trigonal BiGaTeO6 in #149; r2SCAN with the gap of HSE06, with independent particles; imaginary part of the film's refractive index at 365 nm 0.00; n (film, λ = 365 nm) 2.30
hexagonal BaSrAu4 intermetallic in #191; r2SCAN; N(E_F) including spin-orbit coupling 0.33 per eV per atom
Sr4Au3Ge in Pmm2; r2SCAN; EFG tensor eigenvalue V_zz for Ge -2.45 ×10²¹ V/m²; EFG asymmetry parameter η at the Ge site 0.09; absolute value of the nuclear quadrupole coupling constant of germanium 11.6 MHz; highest-frequency Ge NQR line 1.93 MHz
cubic MgSi23 (magnesium silicide) in #223, for T = 600 K; r2SCAN; κ_ph 4.3 W/m·K; isotopically pure lattice thermal conductivity 4.3 W/m·K; phonon thermal conductivity for a grain size of 100 nm 2.9 W/m·K; lattice heat diffusivity 2.4 mm²/s; volumetric heat capacity at constant volume 1.78 MJ/(m³ K); anharmonic phonon line width in % of frequency (heat-capacity-weighted average) 2.3
monoclinic TbTmSi2O7 in #5; HSE06 (remark: 4f levels left out); calculated smallest direct gap 6.55 eV
orthorhombic MnIr6Al5 intermetallic in #65; r2SCAN; calculated band gap with SOC 0.00 eV
CaSc2Pt3 in P4/mmm, +1.5% uniaxial strain along [001]; mBEEF; density of states N(E) averaged over approximately E_F ± 0.2 eV 0.526 states/eV per atom
Li4SrN2 in I41/amd; r2SCAN+SOC (remark: The undoped crystal's own electrons and holes change the coefficient by 10 μV/K or more up to 10¹⁸ per cm³ at 900 K, and the second set's often at heavier doping and lower temperature too. Those values hang on the gap, and on giving electrons and holes the same relaxation time. r2SCAN usually makes a gap too narrow. HSE06 gives these bands a gap of 1.83 eV); intrinsic thermopower at 900 K -690 uV/K
orthorhombic Ba3Zn3Al intermetallic in #63; r2SCAN (remark: metallic, and in good metals electrons carry most of the heat); Pugh's ratio B/G 1.96; longitudinal wave speed c_L 2.90 km/s; shear wave velocity 1.60 km/s; average acoustic velocity 1.78 km/s; T_Debye 168 K; minimum lattice thermal conductivity 0.34 W/m·K
monoclinic Zr3NbC4 (zirconium niobium carbide) in #12; r2SCAN; V/N 12.6 Å3/atom
hexagonal BaSn3O4 (barium tin oxide) in #190; r2SCAN; max. polar LO freq. 633 cm⁻¹
orthorhombic RuGe (ruthenium germanide) in #62; HSE06; calculated band gap 0.00 eV; vs lab value: RuGe (B20 cubic, P213): band gap = 0.15 eV (ceramic, electrical resistivity)
rhombohedral YBiFe2O6 (yttrium bismuth iron oxide) in #146; r2SCAN+U and HSE06 (remark: signs depend on the cell's orientation); e11 component of the piezoelectric stress tensor 0.46 C/m2; e14 component of the piezoelectric stress tensor -0.19 C/m2; e15 component of the piezoelectric stress tensor 1.14 C/m2; e22 component of the piezoelectric stress tensor 0.25 C/m2; e31 component of the piezoelectric stress tensor 1.40 C/m2; e33 component of the piezoelectric stress tensor 2.79 C/m2
tetragonal barium ditelluride in #140, vacancy on the tellurium sublattice; r2SCAN+rVV10 with HSE06 band edges; number of unpaired electrons (q = 0) 0.00; number of unpaired electrons (q = -1) 1
W2Cr4Al3C3 in C2/c; r2SCAN; N(E_F) including spin-orbit coupling 0.48 per eV per atom; cohesive energy per atom with spin-orbit coupling (SOC) 5.32 eV/atom
monoclinic RbVCl6 (rubidium vanadium chloride) in #15, (110) face; r2SCAN+rVV10 (remark: may be polar); surface formation energy 0.22 J/m2
NaNi2BiF8 in I422; r2SCAN; maximum local spin moment 1.770 μ_B
umangite (Cu3Se2); r2SCAN; enthalpy of formation -0.19 eV/atom; vs lab value: formation enthalpy = -96.8 kJ/mol (298.15 K, mean of direct synthesis calorimetry and electrochemical cell results)
monoclinic W3Al8 intermetallic in #12; r2SCAN; second-order elastic constant C11 341 GPa; second-order elastic constant C12 94.7 GPa; second-order elastic constant C13 66.0 GPa; second-order elastic constant C22 286 GPa; second-order elastic constant C23 119 GPa; second-order elastic constant C33 290 GPa
orthorhombic gadolinium titanate in #36; r2SCAN and HSE06; ε_inf 4.58; ionic permittivity 32.3; refractive index 2.14; linear birefringence 0.030; below-gap reflectance 0.132; optical polarizability 17.2 Å³ per formula unit; vs lab value: Gd2Ti2O7 (Fd-3m): refractive index = 2.34 (film, approximate)
InAlN2 in Pna21, Al vacancy, in equilibrium with the phases into which the crystal would decompose; r2SCAN with HSE06 band edges (remark: further charges may be stable); ΔE_f(q = -3) with the Fermi energy at the VBM 13.63 eV
hexagonal CaLiAs (calcium lithium arsenide) in #187; HSE06; enthalpy of formation -1.03 eV/atom
triclinic BiScS2 (bismuth scandium sulfide) in #1; r2SCAN+rVV10 shifted to the HSE06 gap; refractive index nearly perpendicular to (100) at a wavelength of 589 nm 3.57; refractive index at 589 nm in a direction 3° from the b axis 3.68; RI at 589 nm (4° from the c axis) 3.89
rhombohedral Mg2Zn3SSe4 in #160; r2SCAN; lowest zone-centre optic mode frequency (negative when imaginary) 37.42 cm⁻¹